{"compound": "Ta2Pd", "space_group": "P4/nmm, #129", "method": "PBEsol+DMFT", "electronic heat capacity coefficient γ [mJ/(mol K²)]": 5.598}
{"compound": "Hf2Ti2CN3", "space_group": "Cmmm, #65", "method": "PBEsol+DMFT", "electronic heat capacity coefficient γ [mJ/(mol K²)]": 7.840}
{"compound": "WPd12", "space_group": "Im-3, #204", "system": "(001) face, film thickness 3.7 Å", "method": "PBEsol+DMFT", "electronic heat capacity coefficient γ [mJ/(mol K²)]": 8.75}
{"compound": "WRhPt", "space_group": "I4mm, #107", "method": "PBEsol+DMFT", "electronic heat capacity coefficient γ [mJ/(mol K²)]": 5.991}
{"compound": "CaCo3CuB", "space_group": "P6/mmm, #191", "system": "under biaxial strain of -0.75% in the (0001) plane", "method": "PBEsol+DMFT", "electronic heat capacity coefficient γ [mJ/(mol K²)]": 43.488}
{"compound": "MnGa4", "space_group": "Im-3m", "system": "+2% biaxial strain in the (001) plane, other dimensions held", "method": "PBEsol+DMFT", "electronic heat capacity coefficient γ [mJ/(mol K²)]": 20.570, "expt.": "MnGa4 (Im-3m): Sommerfeld coefficient 9.15 mJ/(mol K²) (at low temperatures, by relaxation calorimetry, on several crystals glued together)"}
{"compound": "CuHgCo2S4", "space_group": "P2/m", "method": "PBEsol+DMFT", "electronic heat capacity coefficient γ [mJ/(mol K²)]": 12.024}
{"compound": "Fe3CoAl4", "space_group": "P4/mmm, #123", "method": "PBEsol+DMFT", "electronic heat capacity coefficient γ [mJ/(mol K²)]": 33.304}